When BaMgCdAs$_2$ (No. 67) is calculated with HSE06+D3, the volume per atom is 24.5 Å³ per atom.

When La4FeSb2S10 (Pbcm) is measured, the volume is 22.43 Å³/atom (293 K, diffraction). When La$_4$FeSb$_2$S$_{10}$ (No. 57) is calculated with revPBE+D3, the volume per atom is 21.3 Å³ per atom.